compound, space group, case, experimental value, theory, remark, result
Yb2(SeO4)3, P21/c, -, volume 16.63 Å³/atom (diffraction), r2SCAN, -, V/N 16.8 Å³/atom
CoPuF5, C2/c, -, -, HSE06, -, size of the largest magnetic moment inside any plutonium atomic sphere 4.35 μB; size of the largest magnetic moment inside any cobalt atomic sphere 2.63 μB
BeSi2B2, P6_3mc, -, -, HSE06, -, calculated electronic band gap 0.76 eV
wurtzite AlN, P63mc, Si on Al's site next to interstitial N, -, r2SCAN, -, metastable (0/−) thermodynamic transition level above the valence band edge 4.72 eV
normal spinel MgIn2O4, -, -, -, r2SCAN+rVV10, -, V/N 12.7 Å³/atom
LiTaF6, Fm-3m, -, -, PET-MAD-S 1.6 (machine-learned potential), -, lowest zone-center optical phonon frequency (negative if imaginary) -38.29 cm⁻¹
RaBiO2I, Cmcm, (010)-oriented surface, -, r2SCAN+rVV10, -, E_surf 0.38 J/m2
Y2CoSn2, C2/m, -, -, r2SCAN, -, distance between the nearest cobalt and tin atoms 2.57 Å; distance between the nearest yttrium and cobalt atoms 3.05 Å
Gd2Si2O7, C2/m, temperature: 300, -, Boltzmann equation in r2SCAN, without scattering by spins, "orientationally averaged κ_lat at 300 K from r2SCAN 6.2 W m⁻¹ K⁻¹; 300 K lattice thermal conductivity (LTC) in the lowest-κ direction from r2SCAN Boltzmann transport calculations 4.20 W m⁻¹ K⁻¹; κ_ph anisotropy ratio (max/min, 300 K, r2SCAN-BTE) 2.00"
Sr2NpHfO6, C2/m, -, -, r2SCAN, -, distance between the nearest hafnium and oxygen atoms 2.09 Å; distance between the nearest neptunium and oxygen atoms 2.23 Å; distance between the nearest strontium and oxygen atoms 2.50 Å
dicobalt silicide/boron phosphide (001) contact, -, -, -, r2SCAN with HSE06 band edges, this method failed a lab check: a barrier's change between two contacts on one III–V crystal; this method failed a lab check: a barrier's change between two nitrides or other such compounds on Si or Ge, E_c − E_F at the interface 1.33 eV; E_F − E_v at the interface 0.61 eV
YScHfO5, Cc, -, -, r2SCAN, -, volumetric mass density 6.30 g/cc; cohesive energy 7.30 eV/atom
(NH4)3Pb3BiTe4F4, R3m, -, -, HSE06, -, calculated electronic band gap 1.49 eV
Sc4Ni2CuGa, R-3m, -, -, r2SCAN, -, imaginary part of the dielectric constant due to interband transitions at 0.5 eV 115; imaginary part of the dielectric constant due to interband transitions at 0.75 eV 33; imaginary part of the dielectric constant due to interband transitions at 1 eV 13; imaginary part of the dielectric constant due to interband transitions at 1.25 eV 6.9; imaginary part of the dielectric constant due to interband transitions at 1.5 eV 5.1; imaginary part of the dielectric constant due to interband transitions at 2 eV 7.8
Sr2PAt, R-3m, -, -, r2SCAN+D3(BJ), -, calculated electronic band gap 2.03 eV
CdZrF6, Fm-3m, electrons, -, HSE06 with spin–orbit coupling, -, Seebeck coefficient at 900 K and a carrier concentration of 1e+18 cm⁻³ -591 μV K⁻¹; Seebeck coefficient at 900 K and a carrier concentration of 1e+19 cm⁻³ -394 μV K⁻¹; Seebeck coefficient at 900 K and a carrier concentration of 1e+20 cm⁻³ -207 μV K⁻¹; Seebeck coefficient at 900 K and a carrier concentration of 1e+21 cm⁻³ -76 μV K⁻¹
Ru2PtGa3, Cmmm, -, -, r2SCAN, -, reflectivity (450 nm) 44 %; reflectivity (550 nm) 48 %; reflectivity (633 nm) 48 %; reflectivity (650 nm) 48 %
Zr3ZnN, Pm-3m, -, -, r2SCAN, "metallic, and in good metals electrons carry most of the heat", bulk/shear modulus ratio 1.97; compressional wave velocity 6.11 km s⁻¹; transverse elastic wave velocity v_t 3.36 km s⁻¹; v_m 3.75 km s⁻¹; Debye temperature 431 K; theoretical minimum κ_L 1.1 W m⁻¹ K⁻¹
alpha-Li5GaO4, -, -, -, r2SCAN, -, vibrational contribution to the free energy at 50 K 77 meV per atom; vibrational contribution to the free energy at 100 K 76 meV per atom; vibrational contribution to the free energy at 200 K 71 meV per atom; vibrational contribution to the free energy at 298 K 60 meV per atom; vibrational contribution to the free energy at 600 K -9 meV per atom; vibrational contribution to the free energy at 1000 K -154 meV per atom
ZrFeRhIn, F-43m, -, -, LDA, doubtful: it includes the strain energy of another functional's geometry, E_f -0.43 eV/atom
DyFeC2, Amm2, -, -, r2SCAN, -, shear modulus 96 GPa; Young's modulus 239 GPa
ThV2Al20, Fd-3m, -, -, r2SCAN, -, bulk modulus B 103 GPa
HfSi2O6, C2/c, at 600 K, -, r2SCAN, -, median mean free path of heat carriers 17 nm; median phonon group velocity (heat-carrying modes) 3.0 km s⁻¹; median relaxation time of heat-carrying phonons 5.9 ps
NaErS2, R-3m, -, -, GW (G₀W₀@r2SCAN), 4f levels left out, calculated minimum direct energy gap 5.01 eV; QP renormalization factor Z_VBM 0.78; Z_CBM 0.81
Cs3Ho2Br9, R-3c, -, -, r2SCAN+rVV10 shifted to the HSE06 gap, 4f levels left out, absorption threshold for vertical transitions at α = 1 μm⁻¹ 5.42 eV; calculated energy difference ΔE (absorption onset minus band gap) 0.22 eV; absorption threshold for vertical transitions at α = 10 μm⁻¹ 5.50 eV; direct-transition absorption coefficient α(589 nm) 0.00 per μm; photovoltaic efficiency limit of a 0.5 μm film from direct optical transitions 0.0 %
La2RhSn6, Amm2, -, -, r2SCAN, -, imaginary part of the dielectric constant due to interband transitions at 3 eV 16; imaginary part of the dielectric constant due to interband transitions at 5 eV 8.0
SnBiSb2, P4/mmm, -, -, r2SCAN+rVV10, -, imaginary part of the dielectric constant due to interband transitions at 0.5 eV 174; imaginary part of the dielectric constant due to interband transitions at 0.75 eV 73; imaginary part of the dielectric constant due to interband transitions at 1 eV 54; imaginary part of the dielectric constant due to interband transitions at 1.25 eV 42; imaginary part of the dielectric constant due to interband transitions at 1.5 eV 34; imaginary part of the dielectric constant due to interband transitions at 2 eV 13
V2InC, P63/mmc, -, -, MS2, -, mean density of states in a window of roughly ±0.4 eV centred on E_F 0.666 states/eV per atom
a-Al2O3 with a Hf3Ru overlayer, -, -, -, r2SCAN with HSE06 band edges, a learned potential made the glass; doubtful, E_F − E_v at the interface 4.63 eV
Sc4Ru2PdZn, R-3m, -, -, r2SCAN, -, scandium 3d density of states at the Fermi energy per eV per scandium atom 0.53; ruthenium 4d density of states at the Fermi energy per eV per ruthenium atom 0.34; palladium 4d density of states at the Fermi energy per eV per palladium atom 0.12; zinc 3d density of states at the Fermi energy per eV per zinc atom 0.021
ScHfPd4Si2, Amm2, -, -, r2SCAN, -, reflectivity (450 nm) 51 %; reflectivity (550 nm) 49 %; reflectivity (633 nm) 49 %; reflectivity (650 nm) 51 %
YCuSeS, P3m1, -, -, r2SCAN, -, shear modulus 32.6 GPa; Young's modulus 85.3 GPa; ν 0.31; volumetric mass density 5.01 g/cc; bulk modulus 74.0 GPa; universal anisotropy index A^U 0.67